DFT results

- CuGeP2 (I-42d): PBEsol calculated band gap 0.00 eV
- MgZnSe2 (Pmc2_1), (1+1) SL: PBEsol calculated band gap 1.81 eV
- α-GeTe (R3m): r2SCAN calculated band gap 0.58 eV [observed: optical gap 0.8 eV (crystalline, approximate absorption edge, probably Burstein-shifted above the true gap)]
- BaCu2Se2 (I4/mmm): PBEsol calculated band gap 0.28 eV [observed: BaCu2Se2 (Pnma): band gap 1.63 eV (diffuse reflectance)]
- Th2IBrCl6 (C2): r2SCAN+rVV10 calculated band gap 3.13 eV
- LaSbTe (Pnma): HSE06 calculated band gap 0.00 eV
- TlLaCd2Se4 (P-3m1): DD-r2SCANH with spin-orbit coupling calculated band gap 1.72 eV
- Ga3AlP4 (I-42m), at the lattice parameters of Ga3AlAs4: HSE06@PBE calculated band gap 1.97 eV
- cubic K3Sb: GW (G0W0@LDA) calculated band gap 1.36 eV [observed: band gap 1.4 eV (cubic, p-type)]
- BiCuSe2 (Pnma): HSE06 calculated band gap 1.00 eV
- CaY2Ni3Sb3 (P3m1): PBE calculated band gap 0.00 eV
- InI (Cmcm): HSE06@PBE calculated band gap 1.30 eV
- Nb3Se5Br7 (P21/m): HSE06 calculated band gap 1.89 eV
- B1 LiCl: GW (G0W0@PBE) calculated band gap 9.08 eV [observed: band gap 9.4 eV (NaCl structure)]
- BaTiSi3O9 (P6_3): HSE06 calculated band gap 5.27 eV
- CsPbF3 (P1): r2SCAN+rVV10 calculated band gap 3.76 eV
- LiBiS2 (P-3m1): evGW0 calculated band gap 2.18 eV
- BaMgSi (P6_3/mmc): HSE06 calculated band gap 0.28 eV
- Ca3SbP (Pm-3m): HSE06 calculated band gap 1.22 eV
- K2AgF4 (Cmmm): LDA calculated band gap 0.00 eV
- BeCH4Br2 (Pbcm): r2SCAN+D3 calculated band gap 6.16 eV
- CrO3 (Ama2), [100] axis strained uniaxially by +3%: GW (G0W0@PBE) calculated band gap 3.82 eV [observed: unstrained CrO3 (Ama2): band gap 2.0 eV]
- zircon-type ThGeO4, start: r²SCAN: GW (G0W0@r2SCAN) calculated band gap 6.67 eV
- Si5Ge2Sn3 (Cm): r2SCAN calculated band gap 0.00 eV
- SrAc2Te4 (C2/m): HSE06 calculated band gap 2.24 eV
- InGaAl2N4 (Pm), 1 + 1 superlattice: HSE06 calculated band gap 3.06 eV
- ThNCl (P4/nmm): HSE06 calculated band gap 3.62 eV [observed: band gap 3.79 eV (UV-vis diffuse reflectance)]
- CaHgB4O8 (P-1): DD-r2SCANH with spin-orbit coupling calculated band gap 7.29 eV
- Zr3NbN4 (Pm-3m): PBEsol calculated band gap 0.00 eV
- SnCdTe2 (P-4m2): HSE06@PBE calculated band gap 0.56 eV
- Sc2Rh9Zn9 (C2/m): r2SCAN calculated band gap 0.00 eV
- epsilon-FeSi (P2_13): HSE06 (remark: doubtful: the step to a band edge, which was taken from another method's bands, may not hold here) calculated band gap 1.41 eV [observed: band gap 0.04 eV (approximate, correlated semiconductor, low-temperature gap)]